First-principles data

Calculations on SrLuCuTe3 (Cmcm) with r2SCAN+rVV10 yield a calculated Kane energy E$_{P}$ of the lowest direct interband transition of 0.04 eV.

Calculations on ScLiS$_{2}$ (R-3m) (at 4 GPa) with PBEsol yield a lattice constant a of 3.593 Å, a cell length c of 17.55 Å, a mass density of 2.946 g/cm^3, an average distance from each atom to its closest neighbor of 2.534 Å, a shortest Li–neighbor distance in the first coordination shell of 2.545 Å and a maximum first-shell Li–neighbour separation r$_{max}$ of 2.545 Å. When ScLiS2 (R-3m) at ambient pressure is measured, a = 3.687 Å (powder diffraction).

With r2SCAN, we obtain for Re$_{2}$SrO$_{8}$ (P-3) a calculated minimum direct band gap of 4.61 eV.

With r2SCAN+U, scaled to measurement, we obtain for double perovskite Ca$_{3}$TeO$_{6}$ a r²SCAN+U emission energy E$_{em}$ of Mn²⁺ of 2.12 eV.

Calculations on ZrBr$_{2}$ (R3m) with r2SCAN yield an electron effective mass for density of states calculations of 2.22 m_0, a minimum directional electron effective mass of 0.66 m_0, an effective electron mass m$_{n}$* in the direction of largest mass of 0.70 m_0, an interband spacing to the next-higher band at the electron band edge of 1.19 eV, a hole density-of-states effective mass of 3.13 m_0 and a hole effective mass in the lightest direction of 0.46 m_0.

With PBEsol, we obtain for O3-NaCoO2 (R-3m) an average volume per atom of 9 A^3/atom.

With VASP (PBE), we obtain for Sn in Si(001) under −4% strain exposed to F at Δμ_F = −0.1 eV a clearing chemical potential of -0.552 eV, an average surface stress of 0.610 N/m, a separation from the nearest phase boundary of 0.45 eV and an energy change on segregation of -0.331 eV.

Calculations on alpha-CaF$_{2}$ with PBE yield an average volume per atom of 14 A^3/atom. Measurements on CaF2 (Fm-3m) find a volume of 13.50 Å³/atom (100 K, diffraction).

With PBEsol, we obtain for BePt$_{2}$Sr$_{2}$ (Immm) a bulk resistivity at room temperature of 15 uOhm cm.

Calculations on BaK$_{2}$Rb$_{2}$As$_{2}$ (Pnma) with r2SCAN+rVV10 yield an average volume per atom of 41 A^3/atom.

With r2SCAN, we obtain for AlNb$_{2}$C MAX phase (P6$_{3}$/mmc) an ab-plane electron-phonon resistivity at 300 K of 11.81 uOhm cm, a phonon-limited electrical resistivity ρ$_{c}$ at 300 K of 60.02 uOhm cm, an electron-phonon coupling constant λ of 0.345 and a 300 K electron mean free path of 9.017 nm. When it is measured, the resistivity is 29 μΩ cm (300 K) and the resistivity is 39 μΩ cm (211 MAX phase, 300 K).

Calculations on BeLi$_{2}$H$_{4}$ (Pmn2$_{1}$) with r2SCAN yield a d$_{h}$ of 4.2 pC/N, an algebraically smallest principal piezoelectric strain constant under a polar-axis field of -11.4 pC/N, a max. piezoelectric shear coefficient d$_{shear}$ of 27.4 pC/N and a max. thickness-shear k² of 17.7 %.

With r2SCAN+U, we obtain for Co$_{2}$Ni$_{2}$ZnO$_{8}$ (Imm2) a mass density of 5.59 g/cm^3 and a ΔE vs. competing phases of 67 meV atom⁻¹.

With MACE-MPA-0 (machine-learned potential), we obtain for β-brass (ZnCu) (at 4 GPa) an average volume per atom of 13 A^3/atom. As measured, ZnCu (Pm-3m) at ambient pressure has a volume of 12.77 Å³/atom (diffraction).

With r2SCAN+U, we obtain for HfCoBr$_{5}$F (P2$_{1}$) a highest magnetic moment on any atom of 2.59 μ_B, a μ_0M_s of 0.00 T and an E(lowest non-FM order) − E(FM) of -1 meV per magnetic atom.

Calculations on CaSiF6 (R-3) with HSE06 yield a calculated minimum direct band gap of 10.19 eV.

With PET-OMAD-S (machine-learned potential), we obtain for KCdSb (P4/nmm) an incompressibility of 23 GPa.

Calculations on InCuF$_{4}$ (R-3m) with PBEsol yield a net magnetization of 0.0 μ_B/atom.

Calculations on TiLi$_{3}$RbSe$_{4}$ (P-43m) (temperature: 600, doping: 21) with scattering in proportion to the density of states in r2SCAN with spin-orbit coupling yield an n-type Seebeck coefficient S (n = 10²¹ cm⁻³, T = 600 K, τ⁻¹ ∝ DOS) of -117 μV K⁻¹ and a S (p-type, 10²¹ cm⁻³, 600 K, 1/τ ∝ DOS) of 152 μV K⁻¹.

Calculations on full-Heusler Ga$_{2}$IrLi with PBE yield a mass density of 9.94 g/cm^3, a ΔE vs. competing phases of -68 meV atom⁻¹, an E$_{coh}$ per atom of 4.03 eV atom⁻¹ and a DOS at the Fermi level of 0.41 per eV per atom.

With HSE (25% exact exchange in Si, 33% in Ge) defect energies with mass action, we obtain for germanium containing 10^20.01 gallium atoms per cm³ and grown at 840 °C (remark: in holes, at the solubility limit) a log₁₀(doping limit/cm⁻³) of 20.67.

With PET-MAD-S 1.6+D3(BJ) (machine-learned potential), we obtain for a 2D sheet of Zr$_{2}$HfSe$_{6}$ (R-3) (3 layers) a cleavage energy E$_{cl}$ of 0.3 J m-2.

Calculations on B2 ZrRu (Pm-3m) with PBE yield a C$_{44}$ of 63.45 GPa, a ν$_{H}$ of 0.309, an aggregate compressional wave velocity V$_{P}$ of 5.632 km/s, a transverse elastic wave velocity in the polycrystal of 2.960 km/s, a Debye temperature from elastic constants of 379.9 K and an isotropically averaged Drude plasma energy of 4.972 eV.

With rev-vdW-DF2, we obtain for a sheet of CoSnCl6 (R3) (2 layers) a cleavage energy E$_{cl}$ of 0.2 J m-2.